Calculated properties

| compound | symmetry | theory | remark | result | experiment |
|---|---|---|---|---|---|
| Zn2Ga4O7F | No. 160 | r2SCAN | - | formation enthalpy -1.90 eV per atom | - |
| Gd3Y13O24 | No. 1 | r2SCAN | - | formation enthalpy -3.84 eV per atom | - |
| C6H6 | No. 61 | r²SCAN+D3(BJ) | - | cell length a 6.605 Å; unit cell dimension b 7.310 Å; lattice parameter c 9.207 Å; ρ_calc 1.167 g/cm3; mean nearest-neighbour distance 1.083 Å; shortest H nearest-neighbour distance 1.082 Å | a = 6.914, b = 7.476, c = 9.563 Å (150 K, X-ray diffraction, on the paper's own axes) |
| IrAg2Cu2Al5 | No. 8 | HSE06 | - | cell volume per atom 15.7 Å³ per atom | - |
| Cr2FeGaN | No. 123 | HSE06 | doubtful | Hill-averaged shear modulus GH 69.94 GPa; VRH Young's modulus 175.3 GPa; elastic constant C11 252.1 GPa; elastic constant C12 64.80 GPa; elastic constant C13 59.44 GPa; elastic constant C33 201.5 GPa | - |
| ScHf4S8 | No. 166 | r2SCAN | - | NN Hf–S separation 2.53 Å; NN Sc–S separation 2.58 Å | - |
| CeRh4B4 | P42/nmc | r2SCAN | - | B 2p orbital occupancy per atom 2.4; boron 2p band centre (filled states only, Fermi level at zero) -4.58 eV | - |
| LaTi2Ga4 | I4/mmm | r2SCAN | - | Weiss temperature θW 261 K; highest magnon speed 32 km/s | - |
| WFe3 | No. 71 | r2SCAN | - | μ_0M_s 1.44 T; spin polarization of the density of states at the Fermi level 12 % | - |
| Cr23C6 | No. 225 | r2SCAN | - | local spin moment on Cr 2.40 μ_B | - |
| GaNbS2 | No. 187 | r2SCAN | - | unsigned quadrupole coupling constant (QCC) of Nb 24.8 MHz; highest ν_NQR(Nb) 4.14 MHz; EFG Vzz (S) 0.60 ×10²¹ V/m²; EFG asymmetry (S) 0.00; unsigned quadrupole coupling constant (QCC) of S 1.01 MHz; highest ν_NQR(S) 0.505 MHz | - |
| Fm-3m Pt(110) on P-3m1 La2O3(0001), fit 3 | - | r²SCAN+rVV10 with HSE06 band edges | this method failed a lab check: a barrier's change between two metals on one substrate | Schottky barrier height for electrons 2.85 eV; Schottky barrier height for holes 2.42 eV | - |